Calculated properties

Within PET-OMAD-S+D3(BJ) (machine-learned potential), CLi (Immm) (-0.8% (001) biaxial strain) is found to have a V/N of 11 A^3/atom. Measurements on unstrained CLi (Immm) find a volume of 11.99 Å³/atom (diffraction).
Within GGA-PBEsol, NaAlSiS4 (I-4) is found to have a density of 2.22 g/cm3.
CuIr3 (Pm-3m) was studied in RPBE (remark: doubtful: it includes the strain energy of another functional's geometry), where its E_f equals 0.2 eV atom⁻¹.
Within r²SCAN, ClHHg2O (Cm) is found to have a V/N of 21 A^3/atom.